Calculated properties

chalcopyrite As2CdGe [#122], Li replacing Cd, defect formation energy minimized over growth conditions | r2SCAN+rVV10 with HSE06 band edges | formation energy with Fermi level at valence band top (charge 0): 0.76 eV | formation energy with Fermi level at valence band top (charge -1): 0.77 eV
a-SiO2/PtRu interface | r2SCAN with HSE06 band edges (remark: a learned potential made the glass; doubtful) | hole barrier: 4.31 eV
BiO4Te [#5], missing Bi atom, growth environment most conducive to this defect, lattice site 4c (0.23, 0.51, 0.1) | r2SCAN with HSE06 band edges (remark: further charges may be stable) | formation energy with Fermi level in mid gap: 4.73 eV
AuCaGa4 [#63] | DFT-r2SCAN | energy of formation: -0.4 eV per atom
Ir2TaZn [#139] | DFT-r2SCAN | quadrupole coupling size (Zn): 0.467 MHz | highest NQR line (Zn): 0.140 MHz
Na3PSb2Sr3 [#189] | r2SCAN+rVV10 shifted to the HSE06 gap | refractive index at 589 nm (across c): 3.40 | refractive index at 589 nm (along c): 3.42
shandite Co3InS2Sn, missing S atom, defect formation energy minimized over growth conditions | r2SCAN with HSE06 band edges | formation energy with Fermi level in mid gap: 1.89 eV
Co2GaHf2 [#71] | DFT-r2SCAN | colour CIELAB (L*): 77 | colour CIELAB (a*): 2 | colour CIELAB (b*): 3 | colour CIELAB (C*): 3
Fe4GaRh2Si [#115] | DFT-r2SCAN | states at the Fermi level: 0.60 per eV per atom
CaGe2O7Zr [#5], free carriers (electrons) | r2SCAN + SOC | highest power factor over relaxation time (300 K): 2.9 ×10¹⁰ W/(m K² s) | highest power factor over relaxation time (600 K): 7.8 ×10¹⁰ W/(m K² s) | highest power factor over relaxation time (900 K): 14 ×10¹⁰ W/(m K² s)
Mn2Ga5 [P4/mbm] | r2SCAN + SOC | spin magnetisation: 0.58 T [observed: saturation moment per atom = 0.3871 μB (magnetisation measurement)]
RhPt2Zn [P4/mmm] | DFT-r2SCAN (remark: metallic, and in good metals electrons carry most of the heat) | electronic thermal conductivity by Wiedemann Franz at 300 K: 76 W/(m K) | bulk over shear modulus: 2.86 | longitudinal sound speed: 4.62 km/s | transverse sound speed: 2.26 km/s | mean sound speed: 2.53 km/s | Debye temperature: 310 K | minimum lattice thermal conductivity: 0.86 W/(m K)
Cu2Lu2S3Se3Sr2 [#8], uniaxial [010] strain of -1.5% | DFT-PBEsol | lowest optical phonon at the zone centre (negative if imaginary): 49.40 cm⁻¹
BaAgI3 [C2/m] | MACE-MPA-0 (machine-learned potential) (remark: without LO-TO splitting) | top optical phonon: 122 cm⁻¹
FKO4SSn [#2], p-type transport | r2SCAN + SOC | Seebeck coefficient at 900 K (doping 1e+18 per cm³): 696 μV/K | Seebeck coefficient at 900 K (doping 1e+19 per cm³): 498 μV/K | Seebeck coefficient at 900 K (doping 1e+20 per cm³): 302 μV/K | Seebeck coefficient at 900 K (doping 1e+21 per cm³): 120 μV/K
NbSSe [#160] | r2SCAN+rVV10 | volume: 21 Å³ per atom